Calculations on B1 SrO with r2SCAN yield a density of 5.01 g/cm³, an energy above competing phases of -830 meV/atom and a cohesive energy of 5.29 eV/atom. Measurements on it find a density of 5.1 g/cm³ (rock-salt) and a cohesive energy of 5.18 eV per atom (with the zero-point motion left in, extrapolated to 0 K, from enthalpies of formation and atomisation).
With PBEsol, we obtain for Mo3B2 (Cmmm, No. 65) a density of 9.15 g/cm³ and a states at Fermi level of 0.48 per eV per atom. In the lab, Mo3B2 (tetragonal, P4/mbm) shows a density of 9.07 g/cm³ (theoretical density).
Calculations on YGe3 (Cmcm) with r2SCAN+rVV10 yield a density of 6.23 g/cm³, an energy above competing phases of 32 meV/atom, a cohesive energy of 4.64 eV/atom and a states at Fermi level of 0.29 per eV per atom.
Calculations on B1 TbTe with PBE yield a density of 8.06 g/cm³ and a states at Fermi level of 0.58 per eV per atom.
Calculations on Ra2Pt (Fd-3m, No. 227) with r2SCAN yield a density of 7.33 g/cm³, an energy above competing phases of 9 meV/atom, a cohesive energy of 3.51 eV/atom and a states at Fermi level of 0.85 per eV per atom.
Calculations on CaIrP (Pnma, No. 62) with r2SCAN yield a density of 8.54 g/cm³, an energy above competing phases of 199 meV/atom, a cohesive energy of 5.13 eV/atom and a states at Fermi level of 0.35 per eV per atom.
With r2SCAN, we obtain for Rb2NbSbO6 (Fm-3m) a density of 6.12 g/cm³, an energy above competing phases of 66 meV/atom and a cohesive energy of 4.92 eV/atom.
Calculations on CaRuB4 (Cmmm) with r2SCAN yield a density of 5.04 g/cm³, an energy above competing phases of 31 meV/atom, a cohesive energy of 5.96 eV/atom and a states at Fermi level of 0.30 per eV per atom.